Computed values

In2SSe in R3m by HSE06 + SOC -> S (undoped, τ ∝ 1/DOS, 300 K) -367 μV K⁻¹, S (undoped, τ ∝ 1/DOS, 600 K) -141 μV K⁻¹, S (undoped, τ ∝ 1/DOS, 900 K) -58 μV K⁻¹
RuPS in P21/c, S vacancy by HSE06 -> transition level ε(−/2−) measured from the VBM 0.90 eV, transition level ε(−/2−) measured down from the CBM 0.34 eV
cubic strontium oxide (100)/cubic TiPtSn(110) heterointerface by r²SCAN+rVV10 with HSE06 band edges -> valence band offset of SrO with respect to TiPtSn -3.27 eV, conduction band offset of SrO with respect to TiPtSn 0.295 eV
Ba2Ir4O18Ti3 in P21/c by r2SCAN -> ⟨V_Bader⟩(Ba) 22.5 Å³, ⟨V_Bader⟩(Ti) 7.0 Å³, ⟨V_Bader⟩(Ir) 11.2 Å³, ⟨V_Bader⟩(O) 12.0 Å³
C7H5AtO2 in P21 by PET-MAD-S 1.6+D3(BJ) (machine-learned potential) (remark: without LO-TO splitting) -> ω_max(Γ) 3170 cm⁻¹
brannerite-type O6V2Zn, vacancy on the zinc sublattice (v_Zn), at the allowed chemical potentials that minimize its formation energy by r²SCAN with HSE06 band edges -> formation energy at the VBM for charge state +4 -0.71 eV, formation energy at the VBM for charge state +3 -0.31 eV, formation energy at the VBM for charge state +2 0.49 eV, formation energy at the VBM for charge state 0 4.00 eV, formation energy at the VBM for charge state -2 5.96 eV
Dy2O2Te in I4/mmm by HSE06 -> S (undoped, τ ∝ 1/DOS, 900 K) 401 μV K⁻¹
Rh2PtZn3 in P-3m1 by r2SCAN -> average QTAIM charge of Rh -0.42 e, average QTAIM charge of Pt -0.80 e, average QTAIM charge of Zn 0.55 e
BaFeNi3O8 in C2/m, for T = 300 K by r²SCAN+U -> lattice thermal conductivity κ_L of an individual 100 nm crystallite along the a axis 11 W m⁻¹ K⁻¹, κ_L along b in a single 100 nm grain 14 W m⁻¹ K⁻¹, phonon thermal conductivity in the c direction inside one 100 nm grain 4.6 W m⁻¹ K⁻¹
a-Mg2Sc2O5–gallium nitride interface by r2SCAN (remark: a learned potential made the glass) -> dielectric film density 3.30 g/cm3, insulator's high-frequency relative permittivity ε_∞ 3.54
InNbO4 in P2/c, +1% biaxial strain in the (001) plane by AM05 (remark: doubtful) -> hole effective mass m_h* harmonically averaged over directions 1.964 m₀
GeIn2N4Zn in I-42m, for T = 300 K by r2SCAN -> frequency ω at which the normalized cumulative κ_L of 100 nm grains reaches 50% 94 cm⁻¹, frequency ω at which the normalized cumulative κ_L of 100 nm grains reaches 90% 167 cm⁻¹
Gd3BiO3 in C2/m by r2SCAN -> mass density 8.81 g/cm3, decomposition energy (negative if stable) 8 meV atom⁻¹, crystal binding energy relative to isolated atoms 6.23 eV/atom
N3SrW in P1 by HSE06 + SOC -> largest principal value of the undoped σ/τ tensor at 900 K 0.00021 ×10¹⁸ per Ω m s, σ/τ (no doping, second principal direction, T = 900 K) 7.9e-05 ×10¹⁸ per Ω m s, σ_3/τ (undoped, 900 K) 6e-06 ×10¹⁸ per Ω m s
CaAg9Bi2 in R-3m by r2SCAN -> plasma frequency 3.91 eV, RMS Fermi velocity 6.10 ×10⁵ m/s, λ × ρ_0 20.7 ×10⁻¹⁶ Ω m², minimum plasma frequency 3.89 eV, maximum plasma frequency 3.94 eV, ρλ along the most favorable axis 20.6 ×10⁻¹⁶ Ω m²
CdZnTe2 in Cm, at 300 K by r²SCAN+rVV10 -> lattice thermal conductivity (k_L) 4.1 W m⁻¹ K⁻¹, κ_lat without phonon-isotope scattering 4.2 W m⁻¹ K⁻¹, κ_lat (grain size 100 nm) 2.3 W m⁻¹ K⁻¹, lattice thermal diffusivity (D_lat) 3.2 mm²/s, C_V 1.29 MJ/(m³ K), specific-heat-weighted anharmonic phonon linewidth in percent of frequency 1.6 [experiment: Cd0.5Zn0.5Te (alloy, F-43m): thermal conductivity 2.473 W/(m K) (295 K, photopyroelectric diffusivity and effusivity)]